WC predicts that zinc-blende indium phosphide [No. 216] (biaxially strained by +1.5% in the (111) plane) has a mean atomic volume of 26 Å^3/atom. Experiment gives unstrained InP (F-43m) a volume of 25.41 Å³/atom (diffraction). PET-OMAD-S (machine-learned potential) gives NaAg2 [No. 227] a mean atomic volume of 20 Å^3/atom. Experimentally, it has a volume of 20.72 Å³/atom (diffraction).